Computed values

[GGA-PBEsol] Mg4Pb2Se5S in C2/m: volume = 22.4 Å3/atom
[r²SCAN] MoNi2Rh in #119: volume = 12.5 Å3/atom
[rev-vdW-DF2] CaYCu2Sn2 in P-3m1: volume = 22.8 Å3/atom
[PET-MAD-S 1.6 (machine-learned potential)] Mg3Ga in #221: volume = 20.0 Å3/atom
[r²SCAN] RbGaH2 in Pnma: volume = 19.8 Å3/atom; vs experiment: volume = 19.94 Å³/atom (298 K, diffraction)
[vdW-DF2] benitoite-type BaTiSi3O9: volume = 14.1 Å3/atom; vs experiment: volume = 13.31 Å³/atom (diffraction)
[LDA] Ruddlesden-Popper Ba2ZrO4: volume = 16.2 Å3/atom; vs experiment: volume = 17.16 Å³/atom (diffraction)
[r²SCAN] UVB4 in #55: volume = 10.1 Å3/atom